With a hybrid's calculation of manganese's light (HSE06 ΔSCF on r²SCAN+U's structure, scaled to measurement), we obtain for orthorhombic HfCa2O4 (space group Pbam) (ion: Mn2+) a Mn²⁺ emission energy of 1.6 eV. Calculations on rhombohedral ZnMg4Se5 (space group R3m) with a hybrid's calculation of manganese's light (HSE06 ΔSCF on r²SCAN+U's structure, scaled to measurement) yield a Mn²⁺ emission energy of 2.2 eV. With a hybrid's calculation of manganese's light (HSE06 ΔSCF on r²SCAN+U's structure, scaled to measurement), we obtain for rhombohedral CdMgBr4 (space group R-3m) (ion: Mn2+, site: Mg) a Mn²⁺ emission energy of 1.992 eV. With a hybrid's calculation of manganese's light (HSE06 ΔSCF on r²SCAN+U's structure, scaled to measurement), we obtain for tetragonal BeSrF4 (space group I41/a) a Mn²⁺ emission energy of 2.52 eV. With a hybrid's calculation of manganese's light (HSE06 ΔSCF on r²SCAN+U's structure, scaled to measurement), we obtain for trigonal HgMg11B18O39 (space group P3m1) a Mn²⁺ emission energy of 2.3 eV. Calculations on rhombohedral HfMgO3 (space group R3c) with a hybrid's calculation of manganese's light (HSE06 ΔSCF on r²SCAN+U's structure, scaled to measurement) yield a Mn²⁺ emission energy of 1.75 eV. With a hybrid's calculation of manganese's light (HSE06 ΔSCF on r²SCAN+U's structure, scaled to measurement), we obtain for rhombohedral Al2Ca3O6 (space group R3) a Mn²⁺ emission energy of 1.693 eV.